DFT results

Calculations on NiRuP4 (space group P2/m) with HSE06 yield a largest unsigned sphere-projected magnetic moment among ruthenium sites of 0.33 μB.

With r²SCAN, we obtain for KSrBe2(BO3)2F (space group P6_3/m) (at T = 300 K) an a-axis lattice thermal conductivity of 2.9 W/(m K), a κ_ph ∥ b of 2.9 W/(m K) and a lattice thermal conductivity κ_l in the c direction of 1.4 W/(m K).

With r²SCAN, we obtain for SrSiO3 (space group R-3m) an incompressibility of 164 GPa. When SrSiO3 (Pm-3m) is measured, the bulk modulus is 211 GPa (diamond-anvil cell P-V data).

Calculations on Ce2SiO4Se (space group Pbcm) with r²SCAN+U yield a distance to the convex hull of 0.0 meV per atom and a density ρ of 5.90 g/cm3. As measured, it has a density of 6.01 g/cm³ (orthorhombic, single crystal, 153 K, X-ray).